At the TASK level, CuGeSbTe in R3m, no. 160 (+2.4% shear deformation between [0001] and [11-20]) shows a theoretical band-gap energy of 0.0 eV.

At the hybrid DFT (HSE06) level, CaSnPbTe<sub>3</sub> in Imm2, no. 44 shows a theoretical band-gap energy of 1.3 eV.

According to hybrid DFT (HSE06), SrSnBr<sub>4</sub> in C2/m, no. 12 has a theoretical band-gap energy of 3.2 eV.

According to hybrid DFT (HSE06), Li2MgGa4Te8 in P1 has a theoretical band-gap energy of 2.3 eV.

At the DFT (r2SCAN) level, Ti<sub>3</sub>SnN in Pm-3m, no. 221 shows a theoretical band-gap energy of 0.0 eV.

According to hybrid DFT (HSE06), NaBrF<sub>2</sub> in R-3m, no. 166 has a theoretical band-gap energy of 3.3 eV.

According to hybrid DFT (HSE06), CsNS<sub>2</sub>O<sub>4</sub>F<sub>2</sub> in P2<sub>1</sub>/c, no. 14 has a theoretical band-gap energy of 7.6 eV.

According to DFT (r2SCAN), Zn<sub>2</sub>MnAl<sub>3</sub>S<sub>8</sub> in R-3m, no. 166 has a theoretical band-gap energy of 0.0 eV.

At the DFT (r2SCAN) level, NiPdSe<sub>2</sub> in P-1, no. 2 shows a theoretical band-gap energy of 0.0 eV.

According to hybrid DFT (HSE06), tetragonal Ta<sub>5</sub>Si<sub>3</sub> has a theoretical band-gap energy of 0.0 eV. Experimentally, Ta5Si3 (I4/mcm) has a band gap of 0 eV (metallic, no gap).

At the B3PW91 level, Rb<sub>6</sub>TeSF<sub>2</sub> in Fm-3m, no. 225 shows a theoretical band-gap energy of 3.3 eV.

At the hybrid DFT (HSE06) level, GeO2 in P21/c shows a theoretical band-gap energy of 5.0 eV. Measurements on GeO2 (rutile, P42/mnm) find a band gap of 4.68 eV (10 K, optical absorption).

According to hybrid DFT (HSE06), NiPd<sub>3</sub> in P6<sub>3</sub>/mmc, no. 194 has a theoretical band-gap energy of 0.0 eV.

At the hybrid DFT (HSE06) level, LiYP<sub>4</sub>O<sub>12</sub> in C2/c, no. 15 shows a theoretical band-gap energy of 8.1 eV.

According to hybrid DFT (HSE06), Ca4RuN4 in P-1 has a theoretical band-gap energy of 0.9 eV.

At the hybrid DFT (HSE06) level, TaZnBi in I4/mmm, no. 139 shows a theoretical band-gap energy of 0.0 eV.

At the hybrid DFT (HSE06) level, KAlS<sub>4</sub> in P-1, no. 2 shows a theoretical band-gap energy of 2.8 eV.

According to r2SCAN+rVV10, Ra2Ca2Bi2S in I4/mmm has a theoretical band-gap energy of 0.8 eV.

According to DFT-PBEsol, Nb<sub>3</sub>CrC<sub>3</sub> in R3m, no. 160 has a theoretical band-gap energy of 0.0 eV.

At the hybrid DFT (HSE06) level, SrClBr in R-3m, no. 166 (at the lattice parameters of BaClBr) shows a theoretical band-gap energy of 5.4 eV.

According to r2SCAN+rVV10, GeTe<sub>2</sub> in Ibam, no. 72 has a theoretical band-gap energy of 0.0 eV. In experiments on GeTe2 (phase not stated), the optical gap is 0.7 eV (film, crystallised by annealing at 200 C, 100 nm thick, Tauc plot).

At the DFT (LDA) level, W<sub>3</sub>S<sub>2</sub>Se<sub>2</sub>Te<sub>2</sub> in P3m1, no. 156 ((0001)-plane biaxial strain: -2%) (remark: doubtful: the gap is so narrow that the bands may be crossed or inverted) shows a theoretical band-gap energy of 0.1 eV.

At the GW (G₀W₀@r2SCAN) level, double perovskite Ba2ScNbO6 in Fm-3m shows a theoretical band-gap energy of 4.6 eV.

According to hybrid DFT (HSE06), NiZrBr6 in P-31m has a theoretical band-gap energy of 3.4 eV.